| crystal | symmetry | method | volume [Å³ per atom] | measured |
|---|---|---|---|---|
| Au7Bi2 | R-3m | DFT-r2SCAN | 21.2 | - |
| AgIn2Ni3 | P6/mmm | DFT-r2SCAN | 16.7 | - |
| CaGe2Zn4 | P2/m | DFT-r2SCAN | 17.7 | - |
| As2InRu | P3m1 | r2SCAN+rVV10 | 19.4 | - |
| Al4Cr | I4/m | DFT-r2SCAN | 15.0 | - |
| BiLiS2 | R-3m | PET-OMAD-S (machine-learned potential) | 27.4 | - |
| LiBiGe2O6 | C2/c | DFT-r2SCAN | 13.7 | - |
| Cr2SnTe5 | P2_1/m | HSE06+D3 | 27.0 | - |
| monoclinic Ba2BiO6Ta | - | DFT-r2SCAN | 15.8 | - |
| Ca2Ni2Sn | C2/c | DFT-r2SCAN | 20.7 | - |
| FHo4Na5O16Si4 | I-4 | DFT-r2SCAN | 11.8 | - |
| Pd12Si7Y2 | P-3 | DFT-r2SCAN | 15.6 | - |
| Al2CuNi3 | P4/mmm | DFT-PBEsol | 11.4 | - |
| CsNaO4Os | I-4 | DFT-r2SCAN | 23.3 | - |
| F48S7Sb | Im-3m | rev-vdW-DF2 | 15.3 | - |
| niobium diselenide (NbSe2) | P-62c | r2SCAN+rVV10 | 23.4 | NbSe2 (P-6m2): volume 21.56 Å³/atom (diffraction) |